Crystal  Space group  Case  lab value  Functional  Remark  Result
Mg2AuAlO4  P2/m  -  -  r2SCAN with independent particles and HSE06's gap, at 589 nm  -  birefringence at 589 nm (if below the direct band gap) 0.463; n at 589 nm (for ħω < direct Eg) 2.36
AgB26N27  Cm  -  -  r2SCAN+rVV10  -  net magnetic moment μ 0.00 Bohr magnetons per atom
CsPt2Se3  R-3m  -  -  r2SCAN+rVV10  -  effective mass of electrons 0.42 m_e
MgGaAl4  Cmmm  -  -  r2SCAN  -  occupation n_4s per Ga atom 1.3; occupied Ga 4s band center relative to the Fermi level -5.83 eV; occupation n_4p per Ga atom 2.4; occupied Ga 4p band center relative to the Fermi level -3.63 eV; occupation n_3p per Al atom 2.2; occupied Al 3p band center relative to the Fermi level -4.29 eV
LiCo2IO6  R3  -  -  HSE06  doubtful: two programs disagree under PBEsol  theoretical Eg^dir 2.394 eV
RbInC2O6  R-3  -  -  r2SCAN+D3(BJ)  -  theoretical energy band gap 4.16 eV
ordered Cd0.8Hg0.2O  I4/m  -  -  SevenNet-0 (machine-learned potential)  -  softest optical mode frequency at q = 0 (negative if unstable) 74.04 cm⁻¹
TiPdGe  F-43m  -  -  HSE06  -  softest optical mode frequency at q = 0 (negative if unstable) 210.4 cm⁻¹
EuFCl  P4/nmm  -1% axial strain in the [001] direction  -  r2SCAN  -  net magnetic moment μ 2.33 Bohr magnetons per atom
Ge3MoF9  Cc  -  -  r2SCAN+U  -  compression modulus 12 GPa
ordered Al0.4In0.6P0.8Sb0.2  R3m  -  -  r2SCAN  -  softest optical mode frequency at q = 0 (negative if unstable) 30.66 cm⁻¹
Ni5InP  P4/mmm  -  -  AM05  -  volume per atom 12.0 Å³/atom
BaPdZnIn2  P4/nmm  -  -  r2SCAN  -  volume-normalised absorption cross-section of a small spherical particle in water over 400–700 nm 29 μm²/μm³; volume-normalised absorption cross-section of a small spherical particle in water over 700–1350 nm 4.4 μm²/μm³
VSbF2  C2/m  -  -  r2SCAN+U+rVV10  -  Fermi-level DOS projected onto V 3d orbitals (per eV per V atom) 0.033; Fermi-level DOS projected onto Sb 5s orbitals (per eV per Sb atom) 0.038; Fermi-level DOS projected onto Sb 5p orbitals (per eV per Sb atom) 0.78; Fermi-level DOS projected onto F 2p orbitals (per eV per F atom) 0.003
LaTaO4  Cmc21  -  -  r2SCAN  -  theoretical Eg of the non-polar reference phase 3.44 eV
CuAl0.5In0.5S2  I-42d  random alloy  -  HSE06  -  theoretical energy band gap 1.94 eV
AuGeAs  C2  C_As, in the growth limit that most favours this defect  -  r2SCAN with HSE06 band edges  -  formation energy at the VBM for charge state 0 3.32 eV; formation energy at the VBM for charge state -1 3.33 eV
V5RhGe2  P-4m2  -  -  r2SCAN  -  Drude plasma energy ħΩ_p 3.52 eV; Fermi-surface rms average of vF 2.86 ×10⁵ m/s; bulk resistivity × electron mean free path 12.1 ×10⁻¹⁶ Ω m²; minimum unscreened plasma frequency 3.43 eV; max. plasma freq. 3.56 eV; best-axis ρλ 12.1 ×10⁻¹⁶ Ω m²
defect chalcopyrite ZnGa2Te4(100) surface  -  terminated by 2 Te, with ZnGa2 beneath  -  r2SCAN+rVV10  -  occupied surface-state energy relative to the VBM 0.31 eV; directionally averaged tensile surface stress 0.1 N/m
Nb2MoNi  P4/mmm  -  -  SCAN+rVV10  -  N(E) within ~0.2 eV of EF 0.898 states/eV per atom
ZrPtAg  I4mm  -  -  MACE-MPA-0 (machine-learned potential)  -  softest optical mode frequency at q = 0 (negative if unstable) 109.1 cm⁻¹
wurtzite GaN  P63mc  Li on Ga's site next to Li on Ga's site  -  HSE06  Li_Ga–Li_Ga(-4) may not be converged  pair binding energy (Li_Ga^{2-} + Li_Ga^{2-} → (Li_Ga–Li_Ga)^{4-}, positive if bound) -1.99 eV
Y2MnPt7P3  I-4m2  -  -  r2SCAN  -  theoretical band gap with SOC 0.00 eV
ordered Zr0.5Ti0.5PdCuIn  P-4m2  -  -  r2SCAN  -  imaginary part of the interband dielectric function at 3 eV 13; imaginary part of the interband dielectric function at 5 eV 10
Ir2HfGa  I4/mmm  -  -  r2SCAN  -  compression modulus 236 GPa
CaAl2SiO6  Cc  Mn_Al, Wyckoff position 4a (0.3, 0.4, 0.97)  -  HSE06  further charges may be stable  (2-/-) level relative to the valence band maximum 6.44 eV; (2-/-) level's depth below the conduction band minimum 0.21 eV
Rb2GeCl5F  I4mm  -  -  r2SCAN+rVV10 shifted to the HSE06 gap  -  long-wavelength refractive index 1.70; electronic dielectric constant 2.90; RI at 589 nm 1.73; long-wavelength refractive-index anisotropy 0.031; birefringence at a wavelength of 589 nm 0.033; Abbe value 38
marcasite-type RuSb2  Pnnm  -  formation enthalpy = -50.4 kJ/mol, or -0.174 eV per atom (by direct synthesis calorimetry)  PBE0  -  enthalpy of formation -0.47 eV atom⁻¹
AlGaN2  P3m1  (11-20) surface, 7.9 Å film  -  PBEsol  -  theoretical energy band gap 2.13 eV
ScCu2Ga  P63/mmc  -  -  r2SCAN  -  volume-normalised absorption cross-section of a small spherical particle in water over 400–700 nm 16 μm²/μm³; volume-normalised absorption cross-section of a small spherical particle in water over 700–1350 nm 8.9 μm²/μm³
Pd4CuAuSn4  C2/m  -  -  rev-vdW-DF2  -  N(E) within ~0.4 eV of EF 0.301 states/eV per atom
Cs2PdO2  Immm  -  -  r2SCAN  -  vt (polycrystal) 1.924 km s⁻¹; θD from elastic constants 234.3 K